Computed values

formula  space group  case  functional  remark  cell volume per atom [Å³ per atom]  experimental value
cubic ZrIr7  Fm-3m  -  PET-OMat-S (machine-learned potential)  -  15.1  -
tetragonal ZnHfTa2O8  P-42_1m  -  HSE06  -  11.8  -
cubic Hg4Po3Te  Pm-3m  -  PET-MAD-S 1.6 (machine-learned potential)  -  29.9  -
orthorhombic TiAlMoNi  Cmm2  -  EAM (force field)  -  15.5  -
hexagonal CsLaO2  P6_3/mmc  -  PBEsol  -  20.5  -
orthorhombic SrRhH5  Pbcm  -  r2SCAN  -  10.1  -
orthorhombic ordered AlP0.6As0.4  Imm2  -  r2SCAN  -  21.4  -
orthorhombic Ti3NbP5  Pmmn  -  r2SCAN+rVV10  -  15.2  -
Ho6OsO12  R-3  -  r2SCAN  -  13.2  -
rhombohedral ordered InAs0.8Sb0.2  R3m  -  MACE-MPA-0 (machine-learned potential)  -  31.0  -
Ca3Cu2Zn2P4  P-3m1  -1.5% uniaxial strain along [0001]  MN15  -  18.5  unstrained Ca3Cu2Zn2P4 (P-3m1): volume 18.71 Å³/atom (diffraction)
monoclinic RbK5H6  C2/m  -  r2SCAN  -  23.4  -
tetragonal SrAgO2  P4/mmm  -  r2SCAN  -  14.8  -
orthorhombic B3N2P  Fmm2  at 1 GPa  rev-vdW-DF2  -  11.1  -
orthorhombic NbFeRuPt  Pmmm  -  r2SCAN  -  14.6  -
monoclinic ScIBr  P2_1/m  -  r2SCAN+rVV10  -  31.1  -
monoclinic Y6CTe3S2  C2/m  -  r2SCAN  -  24.2  -
triclinic C10H8I2F2N2Pt  P-1  at 0.5 GPa  r2SCAN+rVV10  -  12.7  -
orthorhombic Ba5TaN5  Pbcm  -  r2SCAN  -  22.2  -
tetragonal RuCo2Al3  P4/mmm  -  PET-OMat-S (machine-learned potential)  -  12.3  -
trigonal TaSn2SSe5  P3m1  -0.75% biaxial strain in the (0001) plane  rev-vdW-DF2  -  24.0  -
tetragonal Pb4ZnS3Se2  I4mm  -  vdW-DF3-opt1  -  25.4  -
tetragonal CeSeBr  P4/nmm  -  SevenNet-l3i5 (machine-learned potential)  -  26.8  -
orthorhombic Na3TaS2Se2  Fmm2  -  LDA  -  22.5  -
orthorhombic CuCr2WO8  Cmmm  -  r2SCAN+U  -  10.2  -
orthorhombic Y3BiTe2  Immm  -  r2SCAN+rVV10  -  29.7  -
trigonal SrEu2I6  P-31m  -  r2SCAN+rVV10  -  45.0  -
Nb6RhAl  Pm-3  -  r2SCAN  -  17.2  -
rhombohedral InFeB2O6  R-3  -  PBEsol  not the ground state  9.7  -
δ-gadolinium disilicate  Pnma  -  r2SCAN+rVV10  -  13.1  Gd2Si2O7 (P-1): volume 12.29 Å³/atom (diffraction)
orthorhombic SrLa5Ag6  Cmmm  -  r2SCAN  -  28.0  -
BaNd2O4  Pnma  -  r2SCAN  -  17.2  -